First-principles data

[DFT (LDA)] K4H3I (Pm-3m, no. 221): bulk modulus B_0 = 16 GPa
[DFT (r2SCAN)] TiRu3C (Pm-3m, no. 221): crystal density = 9.39 g/cm^3, energy above the convex hull of competing phases = 131 meV/atom, DOS at the Fermi level = 0.26 per eV per atom
[r2SCAN+U+rVV10] Tl3FeCl5 (Cmcm, no. 63): average volume per atom = 26.1 Å^3/atom [observed: Tl3FeCl5 (I4/mcm): volume = 28.89 Å³/atom (diffraction)]
[PET-MAD-S 1.6 (machine-learned potential)] antifluorite Li2Se, under uniaxial strain of +2% in the [111] direction: average lattice thermal conductivity at room temperature = 9.802 W/(m·K), lattice contribution to the thermal conductivity normal to the c axis at room temperature = 10.11 W/(m·K), lattice thermal conductivity κ_L along c at room temperature = 9.198 W/(m·K), isotropic average of the lattice thermal conductivity tensor at room temperature in the absence of isotopic disorder = 10.56 W/(m·K)
[DFT-PBE] ordered Hf0.5Zr0.5N (P-6m2, no. 187): D(E) averaged from about 0.2 eV below to about 0.2 eV above E_F = 0.271 states/eV per atom
[DFT-PBE] Na2H(OH) (Pnma): shear modulus G = 11.7 GPa, Young's modulus of elasticity = 30 GPa
[r2SCAN+rVV10] Zn3Te2I2 (Fmm2): formation energy from the elements = -0.51 eV per atom
[PBEsol, harmonic] Li2AgAuO4 (P4_2/mnm, no. 136), element: Li: softest optical mode frequency at q = 0 in GGA-PBEsol (negative if unstable) = 61 cm⁻¹, GGA-PBEsol frequency of the top Gamma-point phonon excluding the LO shift = 647 cm⁻¹, PBEsol-calculated frequency of the lowest-lying cell-doubling phonon (negative for an unstable mode) = 26 cm⁻¹, GGA-PBEsol frequency of the leading phonon instability (negative, 0 if absent) = 0 cm⁻¹, highest phonon frequency calculated with PBEsol = 667 cm⁻¹, average phonon frequency (PBEsol) = 378 cm⁻¹